- Mg<sub>2</sub>Ge<sub>2</sub>PN<sub>3</sub> (#5): DFT-PBEsol average electronic part of the relative permittivity 6.723, average linear CTE at room temperature 4.696 ppm/°C, average Grüneisen parameter at room temperature 0.705, C<sub>p</sub> at room temperature 152.24 J/(mol K), standard entropy at 298.15 K 145.68 J/(mol K), mean long-wavelength refractive index 2.593
- Be<sub>2</sub>PN<sub>3</sub> (#36): DFT-PBEsol average electronic part of the relative permittivity 4.673, average linear CTE at room temperature 3.702 ppm/°C, average Grüneisen parameter at room temperature 0.950, C<sub>p</sub> at room temperature 74.64 J/(mol K), standard entropy at 298.15 K 39.990 J/(mol K), mean long-wavelength refractive index 2.162 [lab value: linear thermal expansion coefficient 6.57 10⁻⁶/K (323 to 1173 K, high-temperature powder X-ray diffraction)]
- TlYTeS (#12): DFT-PBEsol average electronic part of the relative permittivity 10.02, average linear CTE at room temperature 18.27 ppm/°C, average Grüneisen parameter at room temperature 1.587, C<sub>p</sub> at room temperature 98.80 J/(mol K), standard entropy at 298.15 K 177.48 J/(mol K), mean long-wavelength refractive index 3.166
- In3GaS4 (Pm): DFT-PBEsol average electronic part of the relative permittivity 10.18, average linear CTE at room temperature 4.599 ppm/°C, average Grüneisen parameter at room temperature 0.203, C<sub>p</sub> at room temperature 185.04 J/(mol K), standard entropy at 298.15 K 272.48 J/(mol K), mean long-wavelength refractive index 3.191
- CaSrNBr (#10): DFT-PBEsol average electronic part of the relative permittivity 5.098, average linear CTE at room temperature 17.19 ppm/°C, average Grüneisen parameter at room temperature 1.612, C<sub>p</sub> at room temperature 94.32 J/(mol K), standard entropy at 298.15 K 131.56 J/(mol K), mean long-wavelength refractive index 2.258
- Mg2V2O7 (C2/m): DFT-PBEsol average electronic part of the relative permittivity 4.441, average linear CTE at room temperature 9.439 ppm/°C, average Grüneisen parameter at room temperature 1.259, C<sub>p</sub> at room temperature 203.2 J/(mol K), standard entropy at 298.15 K 202.2 J/(mol K), mean long-wavelength refractive index 2.107 [lab value: Mg2V2O7 (phase not stated): standard entropy 200.3 J/(mol K) (298 K); Mg2V2O7 (triclinic, P-1): heat capacity 203.47 J/(mol K) (298 K)]
- ordered Na<sub>2</sub>Se<sub>0.25</sub>S<sub>0.75</sub> (#221): DFT-PBEsol average electronic part of the relative permittivity 3.659, average linear CTE at room temperature 25.21 ppm/°C, average Grüneisen parameter at room temperature 1.321, C<sub>p</sub> at room temperature 72.93 J/(mol K), standard entropy at 298.15 K 99.03 J/(mol K), mean long-wavelength refractive index 1.913
- RhAlF<sub>6</sub> (#148): DFT-PBEsol average electronic part of the relative permittivity 2.956, average linear CTE at room temperature 14.93 ppm/°C, in-plane (⊥ c) coefficient of linear thermal expansion at room temperature 19.48 ppm/°C, α<sub>c</sub> at room temperature 5.829 ppm/°C, average Grüneisen parameter at room temperature 0.733, C<sub>p</sub> at room temperature 155.92 J/(mol K)
- ordered AgAl<sub>0.5</sub>In<sub>0.5</sub>O<sub>2</sub> (#12): DFT-PBEsol (remark: doubtful: it relaxed to a cell whose proportions differ from the given one's by over 8%) average electronic part of the relative permittivity 5.825, average linear CTE at room temperature 6.543 ppm/°C, average Grüneisen parameter at room temperature 1.040, C<sub>p</sub> at room temperature 79.40 J/(mol K), standard entropy at 298.15 K 91.20 J/(mol K), mean long-wavelength refractive index 2.413
- AlN (aluminium nitride) (#216): DFT-PBEsol average electronic part of the relative permittivity 4.638, average linear CTE at room temperature 3.082 ppm/°C, average Grüneisen parameter at room temperature 0.774, C<sub>p</sub> at room temperature 30.58 J/(mol K), standard entropy at 298.15 K 20.60 J/(mol K), mean long-wavelength refractive index 2.154 [lab value: electronic permittivity 4.2 (zinc blende); AlN (P63mc): linear thermal expansion coefficient 4.3 10⁻⁶/K (ceramic, 298 to 673 K, 99.8% pure), standard entropy 20.2 J/(mol K) (298.15 K, evaluated compilation), refractive index 2.15 (infrared); AlN (wurtzite, P63mc): heat capacity 30.6 J/(mol K) (300 K)]
- CrMg<sub>2</sub>SO<sub>8</sub> (#38): DFT-PBEsol average electronic part of the relative permittivity 3.190, average linear CTE at room temperature 12.51 ppm/°C, average Grüneisen parameter at room temperature 0.967, C<sub>p</sub> at room temperature 205.3 J/(mol K), standard entropy at 298.15 K 196.2 J/(mol K), mean long-wavelength refractive index 1.786
- ordered YTa<sub>0.5</sub>Nb<sub>0.5</sub>O<sub>4</sub> (#5): DFT-PBEsol average electronic part of the relative permittivity 4.840, average linear CTE at room temperature 7.446 ppm/°C, average Grüneisen parameter at room temperature 1.353, C<sub>p</sub> at room temperature 115.02 J/(mol K), standard entropy at 298.15 K 112.92 J/(mol K), mean long-wavelength refractive index 2.200